Task: estimate the rVV10 result for cubic HoPt2 (Fd-3m, cubic).
Answer: a 7.745 angstrom
As measured, HoPt2 (Fd-3m) has a = 7.586 Å (diffraction).

Q: What does r²SCAN+rVV10 with HSE06 band edges give for an YSb (100) contact to CsAgO (110) (remark: this method failed a lab check: a barrier's change between two metals on one substrate)?
A: The electron barrier height is 0.45 eV and the hole barrier height is 2.29 eV.

Task: estimate the r²SCAN result for orthorhombic CaRuIn4 (Cmcm, orthorhombic).
Answer: L* 82, CIELAB a* (+ red, − green) 0.00, CIELAB yellow-blue coordinate b* 3 and colour coordinate C* (CIELAB) 3

Q: What does r²SCAN+rVV10 give for triclinic Ba2AlS4 (P-1, triclinic)?
A: The bulk modulus is 42 GPa.

Task: estimate the r²SCAN result for monoclinic Ag4Al7 (C2/m, monoclinic).
Answer: shortest Ag–Al distance 2.74 angstrom and first-neighbor distance r(Al–Al) 2.74 angstrom

Q: What does r²SCAN + spin-orbit coupling give for Ni2In-type strontium hydride?
A: The thermoelectric power of the undoped crystal parallel to the a axis at 900 K is 349 uV/K and the intrinsic Scc(900 K) is -903 uV/K.

Task: estimate the r²SCAN result for orthorhombic HfZnSi (Pnma, orthorhombic).
Answer: 5d-projected local density of states at the Fermi level per eV per hafnium atom 0.34, 3d-projected local density of states at the Fermi level per eV per zinc atom 0.007 and 3p-projected local density of states at the Fermi level per eV per silicon atom 0.046

Q: What does WC give for the (001) surface of orthorhombic MoNi2 (Cmcm, orthorhombic) (6.2 Å film) (remark: doubtful: it includes the strain energy of another functional's geometry)?
A: The surface energy σ is 2.53 J/m².

Task: estimate the r²SCAN+rVV10 result for monoclinic KNa2BiO4 (P2/c, monoclinic).
Answer: heat of formation -1.52 eV/atom

Q: What does AM05 give for orthorhombic Pt3RuNi4 (Pmm2, orthorhombic) (remark: doubtful: it includes the strain energy of another functional's geometry)?
A: The heat of formation is 0.01 eV/atom.

Task: estimate the r²SCAN+rVV10 result for Ba2YTaS6 (R-3m).
Answer: n(Ba 5p) per atom summed over filled states 6.0, VBM-referenced center of mass of the occupied Ba 5p partial DOS -12.94 eV, n(Y 4d) per atom summed over filled states 2.0, n(Ta 5d) per atom summed over filled states 3.5, n(S 3p) per atom summed over filled states 4.9 and VBM-referenced center of mass of the occupied S 3p partial DOS -2.29 eV

Q: What does r²SCAN give for PrZr2F11 (Ibam)?
A: The EFG Vzz (Zr) is -6.41 ×10²¹ V/m², the η of the EFG at Zr is 0.23, the magnitude of CQ(Zr) is 27.3 MHz and the highest ν_NQR(Zr) is 8.09 MHz.

Q: What does r²SCAN give for tetragonal NiRhAl2 (P4/mmm, tetragonal)?
A: The imaginary dielectric function ε2 (interband only) at 0.5 eV is 41, the imaginary dielectric function ε2 (interband only) at 0.75 eV is 34, the imaginary dielectric function ε2 (interband only) at 1 eV is 31, the imaginary dielectric function ε2 (interband only) at 1.25 eV is 22, the imaginary dielectric function ε2 (interband only) at 1.5 eV is 16 and the imaginary dielectric function ε2 (interband only) at 2 eV is 10.

Q: What does r²SCAN + spin-orbit coupling give for holes in triclinic C18H15AgN4O4 (P-1, triclinic) (remark: The holes are so heavy that they may hop rather than move in bands, which the calculation assumes)?
A: The peak thermoelectric power factor per relaxation time at 300 K is 2.6 ×10¹⁰ W/(m K² s), the peak thermoelectric power factor per relaxation time at 600 K is 1.6 ×10¹⁰ W/(m K² s) and the peak thermoelectric power factor per relaxation time at 900 K is 1.1 ×10¹⁰ W/(m K² s).

Task: estimate the r²SCAN result for tetragonal GaIrO4 (I41md, tetragonal).
Answer: magnetization M 0.00 μB/atom

Task: estimate the r²SCAN result for BaNi2Al2 (C2/m).
Answer: electronic density of states near the Fermi level (within about 0.2 eV) 0.603 states/eV per atom, direction-averaged Drude plasma frequency 3.340 eV and orientationally averaged ρλ figure of merit 19.56 10⁻¹⁶ Ω m²